DFT results

We ran r2SCAN+U on NaTl2CrF6 (space group Fm-3m) (at 300 K) and found that its median MFP of heat-carrying phonons is 11 nm, its median heat-carrier speed is 1.5 km s⁻¹ and its κ-weighted median phonon relaxation time is 7.6 ps.

When La5V3O7S6 (space group Pmmn) is calculated with r²SCAN, the μ_0M is 0.13 T and the spin polarization at E_F is 100 %.

We ran r²SCAN on TiNi9Si2 (space group P4/mmm, no. 123) and found that its G-modulus is 108 GPa, its E-modulus is 280 GPa, its Poisson's ratio (μ) is 0.30, its theoretical density is 8.16 g/cm3, its bulk modulus −V(∂P/∂V) is 231 GPa and its universal elastic anisotropy (A_U) is 0.74.

When TiNbO4 (space group I-4m2, no. 119) is calculated with r²SCAN, the lowest zone-centre optic mode frequency (negative when imaginary) is 89.84 1/cm.

Measurements on NiCN2 (P63/mmc) find a highest zone-centre phonon of 2040 cm⁻¹ (powder, infrared absorption in KBr). When NiCN2 (space group P6_3/mmc, no. 194) is calculated with r²SCAN (remark: without LO-TO splitting), the maximum zone-center phonon frequency (no LO-TO splitting) is 2141 1/cm.

We ran r²SCAN on Bi2Cu5B4O14 (space group P-1) (at 300 K) and found that its phonon frequency at which cumulative κ_lat reaches 50% of the total is 42 1/cm.

When BiAlBr6 (space group R-3, no. 148) is calculated with HSE06+BSE, the E_b (lowest direct exciton) is 0.511 eV, the energy of the first bright exciton is 2.964 eV, the absorption edge at α = 10 μm⁻¹ is 2.866 eV, the optical reflectivity at a wavelength of 589 nm is 20.46 % and the refractive index n (λ = 589 nm) is 2.652.

We ran r²SCAN on VFeCoSn (space group F-43m, no. 216) and found that its magnetic moment is 0.53 μB per atom.

We ran r²SCAN on Li8Pb3 (space group R-3m) and found that its hyperbolic spectral bandwidth Δ(ħω) is 0.00 eV and its mean interband ε″ (800–2500 nm) is 23.

We ran r2SCAN+rVV10 on amorphous As6In17Sb16Se61 (remark: a learned potential made the glass) and found that its density (d) is 5.223 g/cm3, its E-modulus is 24.978 GPa, its mean bond length ⟨d⟩ is 2.662 angstrom and its formation energy E_f is -0.323 eV/atom.

We ran HSE06 on Ba4B8TeO19 (space group Cc) and found that its computed bandgap energy is 5.65 eV.

Experimentally, LiLa2ReO6 (P21/c) has a Curie-Weiss temperature of -204 K. We ran r²SCAN on LiLa2ReO6 (space group P2_1/c, no. 14) and found that its magnetic transition temperature from mean-field theory (MFT) is 24 K and its paramagnetic Curie temperature θ_p is 0.27 K.

When NbPd2Al (space group P4/mmm, no. 123) (under an applied pressure of 4 GPa) is calculated with HSE06, the mean atomic volume is 14.7 A^3/atom.

When Ba2Pd4In3Sb (space group P-4m2, no. 115) is calculated with r²SCAN, the real relative permittivity (n² − k²) at 633 nm is -13 and the dielectric loss factor ε″ at 633 nm wavelength is 12.

When holes in MgS (space group F-43m) is calculated with r2SCAN + SOC, the Seebeck coefficient α for a doping density of 1e+18/cm³ at 600 K is 804 μV K⁻¹, the Seebeck coefficient α for a doping density of 1e+19/cm³ at 600 K is 606 μV K⁻¹, the Seebeck coefficient α for a doping density of 1e+20/cm³ at 600 K is 409 μV K⁻¹ and the Seebeck coefficient α for a doping density of 1e+21/cm³ at 600 K is 220 μV K⁻¹.

We ran r²SCAN on ZnAl2SiO6 (space group C2/c, no. 15) and found that its specific isochoric heat capacity c_v at T = 298 K is 0.673 J/g·K.

Experimentally, SiS2 (Ibam) has a formation enthalpy of -250.6 kJ/mol (298 K). When SiS2 (space group Pa-3, no. 205) is calculated with HSE06+D3(BJ) (remark: doubtful: it includes the strain energy of another functional's geometry), the E_f is -0.41 eV/atom.

We ran HSE06 on Na2MgGeSe4 (space group I-42m, no. 121) and found that its computed minimum direct energy gap is 2.52 eV and its computed band gap with SOC is 2.51 eV.

When Pm-3m LaPb3(100) on Fm-3m CaO(100) is calculated with r2SCAN+rVV10 with HSE06 band edges (remark: this method failed a lab check: a barrier's change between two metals on one substrate), the barrier height Φ_Bn is 1.67 eV and the barrier height Φ_Bp is 3.64 eV.

We ran r²SCAN on a Bi-for-Sn substitution (site 2 of 4) in SnGe2 (space group Pmm2, no. 25) (1/8 substitution) and found that its substitution energy is 0.82 eV.

We ran r2SCAN+rVV10 on C2H12FFeN6O8S2 (space group C2/c, no. 15) and found that its energy above the convex hull is 30 meV per atom, its energy of cohesion is 4.24 eV/atom and its theoretical density is 2.15 g/cm3.

When a Pm-3m BaZrO3(100)/I4/mmm Ba2ZnN2(001) stack is calculated with r2SCAN+rVV10, the interfacial work of separation is 2.95 J m⁻², the shortest nearest-neighbor distance across the interface is 2.18 angstrom and the interface dipole potential is 2.55 eV.

When amorphous Ta60Zr40 oxide is calculated with r2SCAN+rVV10 (remark: a learned potential made the glass), the Born effective charge averaged over O atoms is -2.51 e, the Born effective charge averaged over Ta atoms is 6.04 e and the Born effective charge averaged over Zr atoms is 5.37 e.

We ran rVV10 on Ca2TeBr2 (space group C2/m, no. 12) and found that its largest normal-mode wavenumber at the simulation cell's Brillouin-zone center is 225.9 1/cm.